First-principles data

## Sr2Cu2ZnO2S2 (I4/mmm), holes
HSE06+SOC results
peak relaxation-time-normalized power factor at 300 K with S at least 100 μV K⁻¹ in absolute value: 7.9 ×10¹⁰ W/(m K² s)

## SrNp2F12 (I4/mcm)
DFT (r2SCAN) results
formation energy relative to the convex hull: 2 meV per atom
cohesive energy (E_coh): 5.15 eV/atom
volumetric mass density: 5.40 g/cc
formation energy with SOC: -3.765 eV/atom

## BaAg4Br6 (I-42m)
r²SCAN+rVV10 results
formation energy relative to the convex hull: 60 meV per atom
cohesive energy (E_coh): 3.12 eV/atom
volumetric mass density: 5.26 g/cc

## HfTa3Ga4Sb4 (I4mm)
r²SCAN+rVV10 results
DOS within ~0.4 eV of E_F: 0.476 states/eV per atom

## mitscherlichite (K2CuCl4·2H2O)
r²SCAN+U results
hydrogen electric field gradient (V_zz): 3.43 ×10²¹ V/m²
hydrogen electric field gradient (EFG) asymmetry parameter: 0.15
magnitude of the H quadrupole coupling constant: 0.237 MHz
maximum hydrogen nuclear quadrupole resonance (NQR) frequency: 0.186 MHz

## CaPd2Ge2 (P4/nmm)
DFT (r2SCAN) results
imaginary dielectric function ε_2 (interband only) at 3 eV: 4.4
imaginary dielectric function ε_2 (interband only) at 5 eV: 7.0

## cubic perovskite KMnCl3, ε_biax = -3% in the (111) plane
SCAN+rVV10 results
total magnetic moment per atom: 0.00 μB/atom

## SrCl6F2 (P-1)
r²SCAN+rVV10 results
strontium electric field gradient (V_zz): 14.7 ×10²¹ V/m²
strontium electric field gradient (EFG) asymmetry parameter: 0.30
magnitude of the Sr quadrupole coupling constant: 109 MHz
maximum strontium nuclear quadrupole resonance (NQR) frequency: 18.0 MHz
fluorine electric field gradient (V_zz): 2.97 ×10²¹ V/m²
fluorine electric field gradient (EFG) asymmetry parameter: 0.80

## ThIrH (P-6m2)
DFT (r2SCAN) results
E_f: -0.48 eV/atom

## Li2Pt(IO3)6 (P3), interstitial oxygen
r²SCAN with HSE06 band edges results
N_unpaired (q = +2): 2
N_unpaired (q = 0): 0.00
N_unpaired (q = -2): 0.00

## NpAl3 (Pm-3m)
DFT (r2SCAN) results
E_f: -0.35 eV/atom

## C6H5F (P4_32_12)
r²SCAN+rVV10 results
average volume per atom: 9.5 A^3/atom

## CrSbO4 (Pna2_1)
hybrid DFT (HSE06) results
mean AM spin splitting at the HSE06 level: 0.022 eV

## wurtzite ZnS (P6_3mc), interstitial zinc
r²SCAN with HSE06 band edges results
remark: further charges may be stable
transition level ε(2+/+) measured from the VBM: 1.89 eV
transition level ε(2+/+) measured down from the CBM: 1.54 eV
transition level ε(+/0) measured from the VBM: 2.38 eV
transition level ε(+/0) measured down from the CBM: 1.05 eV

## FeN (I4/mmm)
DFT (PBEsol) results
average volume per atom: 8.1 A^3/atom
measured: FeN (F-43m): volume = 9.99 Å³/atom (diffraction)

## monoclinic ZrO2 (P21/c), Ge on Zr's site
hybrid DFT (HSE06) results
transition level ε(2+/0) measured from the VBM: 0.99 eV
transition level ε(2+/0) measured down from the CBM: 4.27 eV
transition level ε(0/2-) measured from the VBM: 3.72 eV
transition level ε(0/2-) measured down from the CBM: 1.53 eV

## Sc6TeO12 (R-3)
hybrid DFT (HSE06) results
total magnetic moment per atom: 0.00 μB/atom

## SrLa2RuO6 (R-3)
DFT (r2SCAN) results
total magnetic moment per atom: 0.20 μB/atom

## MnIrCoAl (P4/nmm)
DFT (PBEsol) results
remark: doubtful
magnetocrystalline anisotropy energy (MAE, easy axis positive): 0.276 meV per atom
MAE per unit volume (positive for easy-axis anisotropy): 3.535 MJ/m³

## RbCrSnSe4 (Pm), neutral Se vacancy (site 1 of 4), 28-atom cell
HISS results
total magnetic moment per cell: 12 μB
largest local magnetic moment (spin contribution): 3.282 μB

## C4H10 (P21/c), at 3 GPa
HISS results
computed E_g: 9.76 eV

## BaMg2LaFe (P4/mmm), ε_biax = +1% in the (001) plane
MACE-MPA-0 (machine-learned potential) results
energy relative to the unstrained structure: 1.153 meV per atom
mean in-plane stress σ_∥ (positive = tensile): 0.622 GPa

## Sc3Rh3GeAs2 (P-62m)
DFT (r2SCAN) results
G-modulus: 65.3 GPa
Young modulus: 172 GPa
transverse contraction ratio: 0.32
volumetric mass density: 7.53 g/cc
bulk modulus under hydrostatic loading: 158 GPa
A^U: 0.24

## ZnGa2Te2S2 (P1)
r²SCAN+rVV10 results
K/μ: 1.69
longitudinal speed of sound: 4.02 km s⁻¹
v_t: 2.31 km s⁻¹
average speed of sound: 2.57 km s⁻¹
T_Debye: 260 K
minimum lattice thermal conductivity: 0.56 W/(m·K)